compound & method & unit-cell volume [Å³] \\
\hline
CaS (Fm-3m, Z = 4, diffraction) & experiment & 184 \\
AlY3C (cubic antiperovskite, Pm-3m, 5 atoms per cell) & experiment & 116 \\
SrO (NaCl type (B1), Fm-3m, 8 atoms per cell) & experiment & 135 \\
Co2Ge3Se3 (R3, hexagonal axes, 96 atoms per cell, diffraction) & experiment & 1720 \\
Cs2SnI2Cl2 (I4/mmm, Z = 2) & experiment & 591 \\
CaH2I2O7 (P21/c, Z = 4, diffraction) & experiment & 637 \\
MgPr (cubic, Pm-3m, Z = 1) & experiment & 59 \\
Ba5Ta2Nb2O15 (alloy, P-3m1, 24 atoms per cell, powder XRD) & experiment & 342 \\
TbSF (PbFCl type, P4/nmm, 6 atoms per cell, X-ray powder diffraction) & experiment & 99 \\
LaIr2Si2 (P4/nmm, Z = 2, powder XRD) & experiment & 174 \\
CeFe4P12 (filled skutterudite, cubic, Im-3, Z = 2, single crystal, 150 K, synchrotron X-ray azimuthal scan of 002 reflection at 7161.2 eV) & experiment & 472 \\
Pr5Fe2B6 (R-3m, hexagonal axes, Z = 3, 298 K) & experiment & 619 \\
WS2 (P63/mmc, 6 atoms per cell, single crystal, X-ray diffraction) & experiment & 107 \\
ZrI2 (Pmn21, 12 atoms per cell, diffraction) & experiment & 381 \\
LiPH2O2 (C2/m, 24 atoms per cell, 293 K, diffraction) & experiment & 309 \\
Zn2AsHO5 (Pnnm, Z = 4, single crystal, single-crystal X-ray diffraction) & experiment & 434 \\
AsSbU (Cu2Sb type, P4/nmm, Z = 2, X-ray diffraction) & experiment & 146 \\
VNi3 (I4/mmm, Z = 2, diffraction) & experiment & 90 \\
TaCl4F (I-4, Z = 8, diffraction) & experiment & 1270 \\
B2O3 (hexagonal, P3121, Z = 3) & experiment & 135 \\
Ca3AsN (Pnma, 20 atoms per cell, diffraction) & experiment & 431 \\
SrFe2As2 (tetragonal ThCr2Si2 type, I4/mmm, Z = 2, powder X-ray diffraction) & experiment & 191 \\
Sm (Sm type, rhombohedral (hexagonal axes), R-3m, hexagonal axes, 9 atoms per cell, single crystal, Weissenberg and precession X-ray) & experiment & 298 \\
Se (rhombohedral, R-3, hexagonal axes, 18 atoms per cell) & experiment & 495 \\
CsClO4 (HO5 type (cubic), F-43m, Z = 4, 513 K) & experiment & 506 \\
BaPt4Ge12 (skutterudite, Im-3, Z = 2) & experiment & 657 \\
C3H6O5N4 (P21/c, 72 atoms per cell, 103 K, diffraction) & experiment & 660 \\
U2N2As (Ce2O2S type, P-3m1, 5 atoms per cell) & experiment & 86 \\
SmVO4 (zircon, I41/amd, 24 atoms per cell) & experiment & 338 \\
Mg2VO4 (spinel, Fd-3m, 56 atoms per cell, slowly cooled) & experiment & 590 \\
Cd (hexagonal, P63/mmc, 2 atoms per cell) & experiment & 43 \\
SrGe4O9 (P321, 42 atoms per cell, X-ray powder diffraction) & experiment & 529 \\